First-principles data

With GGA-PBEsol, we obtain for AlAg (space group R-3m) a N(E) within ~0.2 eV of EF of 0.333 states/eV per atom and a mean Fermi speed of 9.796 10⁵ m/s.
With r²SCAN, we obtain for CaC2 (space group I4/mmm) an atomic volume of 15.9 Å³ per atom. As measured, CaC2 (P-1) has a volume of 16.32 Å³/atom (diffraction).
Calculations on TaNbC (space group P3m1) with GGA-PBEsol yield an a-axis length of 3.103 Å, a cell length c of 4.936 Å, a mass density of 11.54 g/cm³ and a mean NN distance of 2.178 Å.
With HSE, we obtain for WTiLi2O6 (space group R3, No. 146) a computed smallest direct band-gap energy Eg,dir of 5.24 eV and a computed band gap with SOC of 5.10 eV.
With r2SCAN+rVV10, we obtain for AlNi2NaO6 (space group P2/m, No. 10) an E_f of -1.73 eV per atom.
Calculations on Zr3P2Te (space group R-3m) with GGA-PBEsol yield an E_f of -1.34 eV per atom.
Calculations on FeVB2O6 (space group R-3, No. 148) with GGA-PBE yield a mass density of 4.07 g/cm³, a decomposition energy ΔEd (compound minus competing phases) of 64 meV per atom, an E_coh of 6.21 eV per atom and a DOS at EF of 0.54 per eV per atom.
Calculations on Bi2SSeTe (space group R3m, No. 160) with HSE06@PBE yield a computed energy band gap of 0.34 eV.